Computed values

Q: What does PBE give for Al5CuZr2 (No. 139)?
A: The atomic volume is 16.8 Å³ per atom.

Q: What does PBEsol give for TlNaO2 (No. 166) (at 1.5 GPa)?
A: The lowest zone-center optical phonon frequency (negative if imaginary) is 140.1 cm-1, the average κL at 300 K is 5.984 W m⁻¹ K⁻¹, the in-plane (⊥ c) lattice thermal conductivity at 300 K is 6.922 W m⁻¹ K⁻¹, the c-axis phonon thermal conductivity κph at T = 300 K is 4.109 W m⁻¹ K⁻¹ and the average lattice thermal conductivity of the isotopically pure crystal at 300 K is 5.992 W m⁻¹ K⁻¹.

Task: estimate the r²SCAN+rVV10 result for chromium dibromide (No. 12).
Answer: formation energy per atom -0.99 eV atom⁻¹
Measurements on it find a formation enthalpy of -72.2 kcal/mol (monoclinic, 298 K).

Task: estimate the r²SCAN+rVV10 result for BaHg2ZnTe4 (I-42m).
Answer: formation energy per atom -0.67 eV atom⁻¹

Q: What does PBEsol give for wurtzite boron nitride ((10-10)-plane biaxial strain: -2%)?
A: The lowest zone-center optical phonon frequency (negative if imaginary) is 468.3 cm-1, the average κL at 300 K is 867.7 W m⁻¹ K⁻¹, the in-plane (⊥ c) lattice thermal conductivity at 300 K is 883.1 W m⁻¹ K⁻¹, the c-axis phonon thermal conductivity κph at T = 300 K is 836.9 W m⁻¹ K⁻¹ and the average lattice thermal conductivity of the isotopically pure crystal at 300 K is 1550 W m⁻¹ K⁻¹.
As measured, unstrained BN (P63/mmc) has a thermal conductivity of 4.8 W/(m K) (along c, 295 K, time-domain thermoreflectance). As measured, unstrained BN (cubic, F-43m) has a thermal conductivity of 6 W/(cm K) (300 K). As measured, unstrained BN (hexagonal, P63/mmc) has a thermal conductivity of 400 W/(m K) (in the basal plane).

Q: What does HSE06 give for ZnSnS3 (R3m)?
A: The theoretical VBM–CBM gap is 0.59 eV.

Task: estimate the LDA result for BAl2P2As (I-4m2).
Answer: formation energy per atom -0.25 eV atom⁻¹

Q: What does HSE06 give for beryllium aluminum oxide (No. 164)?
A: The net spin moment is 0.00 Bohr magnetons per atom.